Simulation summary

According to r2SCAN, NaPdUSe3 in Cmcm, #63 has a volume of 24.1 Å³/atom.
According to r2SCAN+rVV10, Sn4SbSe7 in Cm, #8 has a volume of 26.9 Å³/atom.
According to MS-B86bl, SrIrSi in P4/nmm, #129 has a volume of 25.0 Å³/atom.
According to optB88-vdW, CuGaSe2 in P3m1, #156 has a volume of 23.0 Å³/atom. In the lab, CuGaSe2 (I-42d) shows a volume of 21.76 Å³/atom (293 K, diffraction).
At the r2SCAN level, VMo5Ge2 in P-4m2, #115 shows a volume of 14.7 Å³/atom.
According to PET-OMat-S (machine-learned potential), Ag2Cu4Pt3Sn3 in P3m1, #156 has a volume of 16.7 Å³/atom.
According to r2SCAN, PdBiAs2 in C2/m, #12 has a volume of 22.2 Å³/atom.
According to PET-MAD-S 1.6 (machine-learned potential), MgCN2 in R-3m, #166 (-1% biaxial strain in the (11-20) plane) has a volume of 10.7 Å³/atom.